Crystal, Symmetry, Case, observed, Theory, Remark, Result
Sr2GaGeP, P21/m, -, -, HSE06, -, calculated smallest direct gap 0.91 eV
AsFe2Pd8, #12, -, -, r2SCAN+SOC, -, MAE/V 0.50 MJ/m³; magnetocrystalline anisotropy energy 0.25 meV per magnetic atom; μ₀H_a 2.1 T; magnetic hardness parameter √(K/(μ₀M_s²)) 1.32; theoretical limit of the magnetic energy product (BH)_max 72 kJ/m³; spin magnetization 0.60 T
CePu3S8Tl4, #166, -, -, r2SCAN+rVV10, -, convex hull distance ΔE_hull 0.0 meV atom⁻¹; E_coh 4.65 eV atom⁻¹; D_calc 7.43 g/cm³
Ag2Al4Ga3Se12Tl, #4, temperature: 300, -, Boltzmann equation in r2SCAN, -, average frequency-normalised phonon broadening at 300 K at the r2SCAN level 2.8 %; proportion of the phonon thermal conductivity due to interband tunnelling at 300 K in r2SCAN 26 %
AgBaO2, #63, -, -, MACE-MPA-0 (machine-learned potential), -, formation enthalpy -1.44 eV atom⁻¹
Al4GeO8, #12, -, -, r2SCAN+D3(BJ)-ATM, -, hole effective mass m_h* harmonically averaged over directions 4.474 m0
LiHTe, Pmc21, -, -, r2SCAN, -, hole effective mass m_h* harmonically averaged over directions 0.641 m0
zinc succinate, #15, -, -, r2SCAN, -, non-SOC r2SCAN band gap 5.50 eV
Pa-3 PdSb2(110) on Immm RbO(011), -, -, -, r2SCAN+rVV10, this method failed a lab check: work of separation, work of separation W_sep 0.44 J m⁻²
Cu2InAlS4, I-4, self-trapped electron, -, r2SCAN, no self-trapped carrier was found, polaron stabilization energy 0.00 eV
La4Sn3Zn, #25, -, -, r2SCAN, -, total DOS at the Fermi energy calculated with SOC 0.54 per eV per atom
InRh2Sn, #139, -, -, r2SCAN, -, total DOS at the Fermi energy calculated with SOC 0.44 per eV per atom
CdZn4Se4S, Imm2, "(010) surface, ending in Se over Zn and CdS, from the bulk band edges", -, r2SCAN, -, E_vac − E_CBM 4.28 eV
RbSSbSe, #2, -, -, HSE06, -, calculated smallest direct gap 2.33 eV; calculated band gap with SOC 2.19 eV; calculated lowest direct bandgap including spin-orbit interaction 2.26 eV
B5Ba2ClO9, #34, -, "optical gap 6.56 eV (powder, 300 K, UV-vis-NIR diffuse reflectance)", HSE06, -, calculated band gap E_g 6.97 eV
ordered MoTe0.5Se0.5S, #156, for T = 600 K, -, r2SCAN+rVV10, -, median mean free path of heat carriers 58 nm; median v_g (heat carriers) 3.1 km s⁻¹; median phonon scattering time for heat-carrying modes 14 ps
CuSiF6·4H2O(111) surface, #14, "F-terminated, with 2 H beneath", -, r2SCAN+rVV10, -, onset of empty surface states below the bulk CB edge 0.46 eV; scalar surface stress ½ Tr f (positive if tensile) 0.3 N/m
Ge2S3SnTe, #8, -, -, PBEsol, -, density of electronic states g(E) within roughly 0.4 eV on either side of the Fermi level 0.327 states/eV per atom; VRH shear modulus G 12.48 GPa; E_VRH 33.27 GPa; highest phonon frequency at q = 0 for the cell used in the calculation 273.1 1/cm; mixing enthalpy with respect to C2/m Ge2SnTe4 and C2/m Ge2SnS4 20.01 meV atom⁻¹; Poisson's ratio (Hill) 0.333
zinc(II) selenide, #156, "(0001)-plane biaxial strain: +3%, cell clamped out of plane", -, PBEsol, -, lowest zone-centre optic mode frequency (negative when imaginary) 25.85 1/cm
Ca2CuGe, #11, -, -, r2SCAN, -, Ca 3d PDOS at E_F (states/eV/Ca atom) 0.36; Cu 3d PDOS at E_F (states/eV/Cu atom) 0.072; Ge 4s PDOS at E_F (states/eV/Ge atom) 0.025; Ge 4p PDOS at E_F (states/eV/Ge atom) 0.58
AgInMg2Se4, #121, -, -, PET-OMAD-S (machine-learned potential), -, formation enthalpy -0.78 eV atom⁻¹
CdCl2, R-3m, "sheet, 5 layers", "bulk CdCl2 (R-3m): band gap 6.4 eV (single crystal, near-normal-incidence reflectance)", LDA, -, calculated min. direct gap 3.323 eV
BCoV, #189, -, -, r2SCAN, -, elastic shear modulus 190 GPa; Young modulus 463 GPa; Poisson ratio 0.22; D_calc 7.07 g/cm³; bulk modulus B 276 GPa; universal anisotropic index 0.36
Ag6Al6Sc, #71, -, -, r2SCAN, -, product of resistivity and electron mean free path along the least favourable axis 27.1 ×10⁻¹⁶ Ω m²